1. CaFeScO4 in P21/m: r2SCAN+U site magnetic moment (max.) 3.99 μB, E(lowest non-FM order) − E(FM) -34 meV per magnetic atom
2. K4NdEr3Se8 in #166: r2SCAN+rVV10 shifted to the HSE06 gap refractive index at 589 nm (E ⊥ c) 2.49, c-axis refractive index at 589 nm 2.31
3. CaRh6Si3As in #187: r2SCAN, quasi-harmonic to first order direction-averaged linear expansion coefficient αL(300 K) computed with the r2SCAN functional 8.7 ppm/K, average linear thermal expansion coefficient from 300 to 1000 K calculated with r2SCAN 9.35 ppm/K, thermodynamic Gruneisen parameter γth at room temperature from the r2SCAN meta-GGA 1.98, r2SCAN thermal pressure coefficient at room temperature 5.10 MPa/K
4. cubic dititanium carbide: r2SCAN, with independent particles extinction coefficient k of the film at 365 nm 1.87, Re(ñ) of the film at 365 nm 2.94
5. BaS2F10 in C2/c: DFT-r2SCAN r2SCAN band gap without spin-orbit coupling 5.14 eV
6. La2Ga2Ge in #63: DFT-r2SCAN average vacancy-set energy 1.62 eV
7. La2SnBr2 in #166, +1% equibiaxial strain in (0001): r2SCAN+D3(BJ) atomic volume 36.2 Å3/atom
8. non-crystalline Ge5Sb19Te76: r2SCAN with HSE06's shift (remark: a learned potential made the glass) n(1550 nm) 5.043
9. SrRh(BO3)2 in #148: DFT-r2SCAN worst-axis ρ0λ 219 ×10⁻¹⁶ Ω m², transport spin polarization -100 %
10. C16H12CuN4O4 in #15: r2SCAN+rVV10 rigidity modulus 7.1 GPa, Young's modulus (Y) 17.7 GPa, Poisson's ratio (μ) 0.24, crystallographic density Dx 1.78 g/cm³, bulk modulus of elasticity 11.1 GPa, universal anisotropy 2.2
11. Na2(SH)(SeH) in #26: DFT-HSE06 calculated band-gap energy 3.80 eV
12. ZrZn2Si in P4/mmm: DFT-r2SCAN real relative permittivity (n² − k²) at 633 nm 8.6, imaginary permittivity ε″ at 633 nm 19
13. Cd2Ge2AsP3(11-1) slab in #5, terminated by P over Ge, from the bulk band edges: DFT-r2SCAN surface electron affinity 4.37 eV
14. ScSbTe3 in #62: r2SCAN+rVV10 magnetization M 0.00 Bohr magnetons per atom
15. Y2H2Br3Cl in P3m1: r2SCAN+rVV10 electron effective mass 1.60 m_0
16. Ag2BAsS4 in Pmn21: DFT-HSE06 calculated band-gap energy 1.95 eV
17. YTiF6 in #71: r2SCAN+U magnetization M 0.12 Bohr magnetons per atom
18. W2V2S5Te3 in #156: r2SCAN+D3(BJ) formation energy from the elements -0.70 eV atom⁻¹
19. FeTi2Te4 in C2/m: DFT-PBEsol atomic volume 21.1 Å3/atom
20. In4Sn3O12 in #2: DFT-r2SCAN mean net atomic charge of In from Bader analysis 2.00 e, mean net atomic charge of Sn from Bader analysis 2.56 e, mean net atomic charge of O from Bader analysis -1.31 e
21. Y2BiIrO8 in #65: DFT-r2SCAN EFG Vzz (Y) 3.56 ×10²¹ V/m², electric field gradient asymmetry η at the yttrium nucleus 0.34, EFG Vzz (Bi) 43.2 ×10²¹ V/m², electric field gradient asymmetry η at the bismuth nucleus 0.29, modulus of the bismuth nuclear quadrupole coupling e²Qq/h 441 MHz, max. NQR freq. (Bi) 73.0 MHz
22. Sr2InTaO6 in P21/c, In vacancy: DFT-HSE06 (1+/3+) CTL below the CBM 4.55 eV
23. B2AsSb in #160, uniaxial [1-100] strain of +3%: DFT (LDA) strain energy 10.26 meV/atom, applied uniaxial stress (σ > 0 for tension) 7.257 GPa
24. TlReTcO8 in P-1: r2SCAN+rVV10 crystallographic density Dx 5.71 g/cm³, cohesive energy per atom 5.07 eV atom⁻¹
25. SrMg3Hf2Zr2Sb8 in #12: DFT-r2SCAN atomic volume 27.0 Å3/atom
26. Fm-3m La(110) on I4/mmm La2O2Te(103): r2SCAN+rVV10 (remark: this method failed a lab check: work of separation) work of separation W_sep 1.18 J/m²
27. Co2AlO4 in Imma: r2SCAN+U atomic volume 9.5 Å3/atom
28. CaPuO2I in P21/m: r2SCAN+U energy above hull (E_hull) 9 meV/atom, crystallographic density Dx 6.32 g/cm³
29. Ca2Pd2Al(001) slab in #15, terminated by half a plane of Al over Ca: DFT-r2SCAN out-of-plane displacement of outer aluminum atoms (positive away from the slab centre) -0.22 angstrom
30. Ag2CdGeS4 in #33, temp. 300 K: DFT-r2SCAN κ_lat 0.47 W/(m·K), isotopically pure lattice thermal conductivity 0.48 W/(m·K), lattice thermal conductivity including grain-boundary scattering (100 nm grains) 0.39 W/(m·K), phononic thermal diffusivity 0.29 mm²/s, constant-volume heat capacity 1.65 MJ/(m³ K), heat-capacity-weighted anharmonic linewidth (% of frequency) 5.5
31. UAsSe in #129: DFT-PBEsol magnetization M 0.75 Bohr magnetons per atom; vs experiment: saturation moment per atom 0.43 μB (4.2 K, spontaneous moment from easy-axis magnetisation)
32. Cu2In2Se3S in C2, (20-1) surface: DFT-r2SCAN E_surf 0.45 J/m²